Simulation summary

HfZrO4 (Pc, monoclinic), Y_Zr-Y_Zr complex, an ordered alloy; DFT-HSE06; net magnetic moment of the defect with charge 0 0 μB; net magnetic moment of the defect with charge -2 0 μB
Zr4TiCu (P4/mmm, tetragonal); DFT-r2SCAN; average Bader volume of Zr 21.0 Å^3; average Bader volume of Ti 19.3 Å^3; average Bader volume of Cu 19.8 Å^3
Na3ScTi2Se6 (C2/m, monoclinic); DFT-HSE06; maximum absolute site-projected moment within Ti spheres 0.86 μB
Zr2Ni2Si (C2/c, monoclinic); DFT-r2SCAN; electron occupation of the 4d subshell per zirconium atom 3.1; normalized first moment of the occupied Zr 4d projected density of states about E_F -2.16 eV; electron occupation of the 3d subshell per nickel atom 8.8; normalized first moment of the occupied Ni 3d projected density of states about E_F -2.48 eV; electron occupation of the 3p subshell per silicon atom 3.2; normalized first moment of the occupied Si 3p projected density of states about E_F -3.61 eV
Lu (P63/mmc, hexagonal); DFT-r2SCAN; cell volume per atom 29.0 A^3/atom [experiment: volume = 29.50 Å³/atom (diffraction)]
CsYGe2Cl8 (P-1); r2SCAN+rVV10; Bader partial charge averaged over Cs sites 0.89 e; Bader partial charge averaged over Y sites 2.18 e; Bader partial charge averaged over Ge sites 1.16 e; Bader partial charge averaged over Cl sites -0.67 e
C11H15LaO10 (P-1, triclinic); r2SCAN+rVV10; EFG tensor eigenvalue V_zz for La -3.71 ×10²¹ V/m²; lanthanum electric field gradient (EFG) asymmetry parameter 0.31; magnitude of C_Q(La) 18.5 MHz; maximum lanthanum nuclear quadrupole resonance (NQR) frequency 3.92 MHz
Ta6Fe7 (R-3m), (01-12) surface, ending in Ta over Fe and Ta2Fe2; DFT-r2SCAN; vacuum work function 4.29 eV
orthorhombic Si2N2O, Co_i migration, +1 charge state, unpaired electrons: 2; RPA+ on r2SCAN's orbitals (remark: this method missed its lab check); energy barrier to migration along [0 0 1] 0.35 eV
BaSrAl2 (110) surface (Cmcm, orthorhombic), 8.8 Å film; MS1; mean density of states in a window of roughly ±0.2 eV centred on E_F 0.989 states/eV per atom
alpha-Fe2O3; PBEsol+U; low-frequency dielectric constant 26.5 [experiment: static permittivity = 25 (haematite)]
calcite-type ScBO3 (01-12) surface, outermost layer a half-occupied layer of BO, subsurface O, from the bulk band edges; DFT-r2SCAN; conduction band minimum below the vacuum level 3.54 eV